Simulation summary

With r2SCAN, we obtain for Sc₄SiSb in C2/c, No. 15 an average net Bader charge per Sc atom of 1.10 e, an average net Bader charge per Si atom of -2.21 e and an average net Bader charge per Sb atom of -2.18 e. In experiments on unstrained TaTe4 (P4cc), the volume is 28.89 Å³/atom (diffraction). With HISS+SOC, we obtain for tantalum tetratelluride in P4/mcc, No. 124 (-0.8% uniaxial strain along [001]) a volume per atom of 29 Å³/atom. With r2SCAN+rVV10, we obtain for ZnTeI in C2/m an electron affinity of an isolated layer of 3.67 eV, a single-layer thickness (outermost atoms, center to center) of 3.92 Å, a basal spacing of the crystal of 6.33 Å and a minimum interatomic separation between neighbouring layers of 3.65 Å. Calculations on La₃NpO₆Cl₃ in P6₃/m, No. 176 with r2SCAN yield an energy offset ΔE to the next same-spin valence band of 0.80 eV. With r2SCAN+rVV10, we obtain for NH4Cl·NH3 in Pca21 a mh* along b of 12 m_e, an effective hole mass parallel to a of 30 m_e and a hole effective mass along the c axis of 31 m_e. Calculations on a SiO₂(100) (P4₁2₁2)/AlSb(110) junction with r2SCAN+rVV10 yield a minimum interfacial distance of 1.72 Å. Calculations on In₂SnS₅ in Cm, No. 8 with r2SCAN+rVV10 yield a net spin moment of 0.0 Bohr magnetons per atom. With PBEsol, we obtain for AgPtNiZn in I-4m2, No. 119 a lowest optical-branch frequency at the BZ center (negative for an imaginary mode) of 140.8 cm^-1, a phonon-limited basal-plane resistivity at room temperature of 6.294 uOhm cm, a ρc (phonon-limited, 300 K) of 5.216 uOhm cm, an EPC constant λ of 0.192 and an electron mean free path at room temperature of 15.83 nm.